Computed values

r2SCAN run on Ge, H_i-Ga_Ge associate finished: binding energy (positive if they attract) (Ga_Ge(-1) + H_i(+1) → Ga_Ge–H_i(0)) = 0.66 eV
r2SCAN+rVV10 run on K2PbSnCl6 (space group R3) finished: electrons per atom (filled shells, K 3p) = 6.0, band centre from the valence band top (filled shells, K 3p) = -12.60 eV, electrons per atom (filled shells, Pb 6s) = 1.9, band centre from the valence band top (filled shells, Pb 6s) = -6.63 eV, electrons per atom (filled shells, Pb 6p) = 1.3, electrons per atom (filled shells, Sn 5s) = 1.9
r2SCAN+rVV10 run on CoNiAgCu (space group Pmm2) finished: formation energy = 0.27 eV/atom
r2SCAN run on RhCu4Zn (space group C2/m) (remark: metallic, and in good metals electrons carry most of the heat) finished: bulk over shear modulus = 2.92, longitudinal sound speed = 5.09 km/s, transverse sound speed = 2.47 km/s, mean sound speed = 2.77 km/s, Debye temperature = 358 K, minimum lattice thermal conductivity = 1.1 W/(m K)
r2SCAN run on Pb8Cd(BO3)6 (space group R-3) finished: strongest infrared line = 1210 cm-1, strongest infrared line's intensity = 14662 km/mol, total infrared intensity = 28013 km/mol, highest polar longitudinal frequency = 1304 cm-1
r2SCAN run on CuAu-I-type MnIr, dilute solid solution of scandium (remark: it replaces Mn) finished: heat of solution at saturation = 0.95 eV, change of volume = 7.2 Å³ per solute atom
r2SCAN run on LiMn2Zn (110) surface (space group F-43m) finished: work function = 4.03 eV
r2SCAN run on Co2NiSb6 (space group P-31m) finished: interband ε2 (3 eV) = 20, interband ε2 (5 eV) = 6.6
r2SCAN run on Hf3BN5 (space group Pnma) finished: density = 9.99 g/cm³, energy above competing phases = 46 meV/atom, cohesive energy = 7.19 eV/atom
r2SCAN run on SrLaCuS3 (space group Cmcm), +1.6% uniaxial strain along [010], other dimensions held finished: calculated smallest direct gap = 1.822 eV [measured: unstrained SrLaCuS3 (alloy, Pnma): band gap = 1.86 eV (diffuse reflectance)]
r2SCAN+rVV10 run on C6H8CuIN2 (space group P21/c) finished: quadrupole coupling size (I) = 440 MHz, highest NQR line (I) = 128 MHz
r2SCAN run on Sc4GaSiO (space group Cmcm) finished: log moment slope with log volume = 0.78, hydrostatic bulk modulus = 98.6 GPa
r2SCAN shifted to the HSE06 gap run on CaMgRuH6 (space group F-43m) finished: refractive index at long wavelengths = 2.14, electronic permittivity = 4.58, refractive index at 589 nm = 2.20, Abbe number = 29, onset of direct absorption at 1 per μm = 4.97 eV, calculated onset above band gap = 0.82 eV
QSGW run on rutile SnO2 (space group P42/mnm), +1.5% biaxial strain in the (100) plane, other dimensions held finished: calculated band gap = 3.46 eV [measured: unstrained SnO2 (rutile, P42/mnm): band gap = 3.5 eV]
r2SCAN+rVV10 run on BaGeP (space group P21/m) finished: volume = 29.6 Å³/atom
r2SCAN+rVV10 run on Sn3IrF3 (space group R-3c) finished: volume = 18.8 Å³/atom